First-principles data

DFT (PBEsol) predicts that Pb2MgSi2O7 [P-421m] has a formation energy per atom of -2.36 eV per atom.

PBEsol+SOC gives a Fe atom occupying a Be lattice site (Fe_Be) in B2 CuBe (1 in 16) a D(E) averaged from about 0.4 eV below to about 0.4 eV above EF of 0.323 states/eV per atom, a total magnetic moment per cell of 1.697 μB, a maximum spin magnetic moment on a single atom of 2.072 μB and a max. abs. orbital moment on a single atom of 0.079 μB.

r2SCAN+rVV10 predicts that Ba2Au5Sb3 [Ibam] has a ⟨q_Bader⟩(Ba) of 1.35 e, a ⟨q_Bader⟩(Au) of -0.62 e and a ⟨q_Bader⟩(Sb) of 0.13 e.

HSE06 hybrid DFT predicts that SrCaCuO3 [C2/m] has a computed direct gap Eg^dir of 3.49 eV.

r2SCAN meta-GGA gives hexagonal GaZnDy [P63/mmc] a mean atomic volume of 19.9 Å³ per atom.

r2SCAN meta-GGA gives monoclinic VFeTlSe3 [P21/m] a magnitude of the Fe spin magnetic moment with spin-orbit coupling of 3.17 μB and a magnitude of the V spin magnetic moment with spin-orbit coupling of 1.93 μB.

r2SCAN meta-GGA gives ZrPd3Au4 [Immm] a bulk modulus B0 of 163 GPa.

HSE06 hybrid DFT gives rhombohedral HfY2CaO6 [R3] a high-frequency relative permittivity of 3.61, an optical index n of 1.90, an optical birefringence of 0.047, a reflectance R (hν < Eg) of 0.096 and an optical polarizability of 15.5 Å³ per formula unit.

r2SCAN+rVV10 gives melt-quenched amorphous Ti29.3Pb6O64.7 (remark: a learned potential made the glass) a mean Born charge of O of -2.69 e, a mean Born charge of Pb of 3.45 e and a mean Born charge of Ti of 5.22 e.

WC predicts that monoclinic Si2S3O [C2] has a computed energy gap of 3.29 eV.

r2SCAN meta-GGA gives Sc2NTe [R-3m] a L* value of 66, an a* coordinate in CIELAB color space of -1, a b* value of -1 and a colour coordinate C* (CIELAB) of 1.

Measurements on BaYAgSe3 (Cmcm) find a volume of 26.36 Å³/atom (diffraction). PET-OMAD-S (machine-learned potential) gives BaYAgSe3 [Cmcm] a mean atomic volume of 26.0 Å³ per atom.

r2SCAN+rVV10 gives orthorhombic LaAsTe(100) on tetragonal CuGaSe2(110) a work of separation of 0.67 J/m2, a minimum distance across the interface d_min of 2.43 Å and an interface dipole potential of -1.93 eV.

r2SCAN meta-GGA predicts that triclinic CuHo2Ge4O12 [P-1] (at 300 K) has a frequency at which the normalised accumulated lattice thermal conductivity reaches 50% of 53 cm⁻¹ and a frequency at which the normalised accumulated lattice thermal conductivity reaches 90% of 187 cm⁻¹.

PBEsol+DMFT predicts that orthorhombic Bi3CoMn [Cmmm] (on the lattice of MnRhBi3) has a maximum long-time d-shell magnetic moment in the paramagnetic phase of 3.922 μB and a largest instantaneous d-shell magnetic moment of 3.999 μB.

r2SCAN with the coupling to phonons gives Al5Si [Cmmm] a linear specific heat coefficient γel (r2SCAN, incl. any SOC correction) of 8.75 mJ/(mol K²).

PBEsol+DMFT predicts that a Cu atom occupying a Si lattice site (Cu_Si) in orthorhombic beryllium silicon nitride (1 in 8) has a maximum long-time d-shell magnetic moment in the paramagnetic phase of 0.105 μB and a largest instantaneous d-shell magnetic moment of 0.552 μB.

r2SCAN meta-GGA gives Co2Ge [P4/nmm] a width of the hyperbolic region of 0.00 eV and an average imaginary part of the interband relative permittivity (800–2500 nm) of 45.

r2SCAN+rVV10 predicts that orthorhombic AuBa2As3 [Fmmm] has a real part of the relative permittivity at 633 nm of 7.7 and an imaginary permittivity ε″ at 633 nm of 15.

r2SCAN meta-GGA predicts that monoclinic Co3Ge4 [C2/m] has a mean atomic volume of 14.0 Å³ per atom.

r2SCAN meta-GGA predicts that tetragonal Pd6RhFe [P4/mmm] has a site-resolved magnetic moment (Fe) of 3.56 μB and a site-resolved magnetic moment (Rh) of 1.09 μB.

HSE06 hybrid DFT gives antifluorite Li2Te [Fm-3m] (-0.5% biaxial strain in the (001) plane) a minimum optical phonon frequency ω_min at the Γ point (imaginary modes negative) of 255.1 cm⁻¹.

the study of adsorption in BEEF-vdW (on RPBE's structures) predicts that a (100)-oriented tetragonal AlFe6Si surface [P4/mmm] has a σ_BEEF-vdW(ΔE_ads(H)) of 0.07 eV, a σ_BEEF-vdW(ΔE_ads(S)) of 0.15 eV and a BEEF-vdW ensemble uncertainty in the adsorption energy difference between H and S of 0.14 eV.

DFT (PBEsol) gives rhombohedral InYSe2 [R3m] (remark: without LO-TO splitting) a highest Γ-point phonon frequency of 197 cm⁻¹.